First-principles data

Compound & Space group & Case & Theory & Remark & Result & measured \\
\hline
hexagonal S$_2$Zr & No. 186 & substitutional chlorine impurity at the sulfur site, site 2a: 0 0 0.12 & r2SCAN+rVV10 with HSE06 band edges & - & transition level above valence band (+1/0) 1.73 eV; transition level below conduction band (+1/0) 0.05 eV & - \\
orthorhombic As$_4$Mg$_5$Rb$_2$ & No. 63 & substitutional vanadium impurity at the magnesium site, 8f position, fractional coordinates 0, 0.36, 0.61, synthesis conditions most favouring the defect & r2SCAN+rVV10 with HSE06 band edges & - & formation energy with Fermi level at valence band top (charge +3) 0.42 eV; formation energy with Fermi level at valence band top (charge +2) 0.10 eV; formation energy with Fermi level at valence band top (charge +1) 0.41 eV; formation energy with Fermi level at valence band top (charge 0) 1.17 eV; formation energy with Fermi level at valence band top (charge -1) 3.15 eV; formation energy with Fermi level at valence band top (charge -2) 5.92 eV & - \\
Bi4Si3O12 & I-43d & Cd substituting for Si, 1 in 6 & MACE-MPA-0 (machine-learned potential) & - & substitution energy 8.75 eV & - \\
triclinic C$_{14}$H$_{13}$O$_5$P & No. 2 & - & r2SCAN+rVV10 & - & electrons per atom (filled shells, C 2p) 2.8; band centre from the valence band top (filled shells, C 2p) -4.52 eV; electrons per atom (filled shells, H 1s) 0.6; band centre from the valence band top (filled shells, H 1s) -5.88 eV; electrons per atom (filled shells, P 3p) 1.2; band centre from the valence band top (filled shells, P 3p) -6.55 eV & - \\
orthorhombic Al$_6$Ca$_5$O$_{14}$ & No. 36 & - & r2SCAN & - & isochoric specific heat at 298 K 0.752 J/(g K) & - \\
ThOTe & P4/nmm & - & HSEsol & - & calculated least direct gap 0.64 eV; calculated band gap with spin-orbit coupling 0.24 eV; density 9.91 g/cm³; energy above competing phases -93 meV/atom & optical gap = 1.45 eV (at an unstated temperature, by optical absorption, on a single crystal), density = 9.72 g/cm³ (PbFCl type, X-ray density, X-ray diffraction) \\
tetragonal In$_3$Ru & No. 136 & - & GW (G0W0 from r2SCAN) & - & calculated band gap 0.49 eV & - \\
monoclinic Ni$_2$O$_6$PaY & No. 14 & - & r2SCAN+U shifted to the HSE06 gap & - & refractive index at 589 nm (at 61° from c) 2.09; refractive index at 589 nm (at 28° from a) 2.15; refractive index at 589 nm (along b) 2.16 & - \\
CaPd6Ga12 & R-3m & - & r2SCAN & - & field gradient Vzz (Ca) -2.29 ×10²¹ V/m²; field gradient's asymmetry (Ca) 0.00; quadrupole coupling size (Ca) 2.26 MHz; highest NQR line (Ca) 0.485 MHz; field gradient Vzz (Pd) 1.05 ×10²¹ V/m²; field gradient's asymmetry (Pd) 0.99 & - \\
(10-10) rhombohedral GaN$_2$Sc surface & No. 166 & 4.5 Å thick film & HSE06 & - & calculated band gap 0.76 eV & - \\
triclinic Cu$_2$Mo$_2$S$_5$ & No. 2 & - & r2SCAN+rVV10 & - & density 5.19 g/cm³; energy above competing phases 31 meV/atom; cohesive energy 4.67 eV/atom; states at Fermi level 0.11 per eV per atom & - \\
a-BMgSiO$_x$ (B:Mg:Si = 50:40:10) & - & - & r2SCAN+rVV10 & a learned potential made the glass & longitudinal speed of sound 6.27 km/s; transverse speed of sound 3.43 km/s & - \\